Computed values

DyWO4Cl (C2/m) by r2SCAN+rVV10 => shear modulus of elasticity 21 GPa, E-modulus 57 GPa
PbPO₃F (Cc) by r2SCAN => crystallographic density Dx 5.91 g cm⁻³, cohesive energy of the solid 4.90 eV per atom
AuGa₄ intermetallic (I4/mmm) by r2SCAN => crystallographic density Dx 8.25 g cm⁻³, cohesive energy of the solid 3.01 eV per atom, D(EF) 0.279 per eV per atom
thallium nickelate (R3) by r2SCAN+U => V/N 11 Å³/atom [experiment: TlNiO3 (P21/c): volume = 10.66 Å³/atom (diffraction)]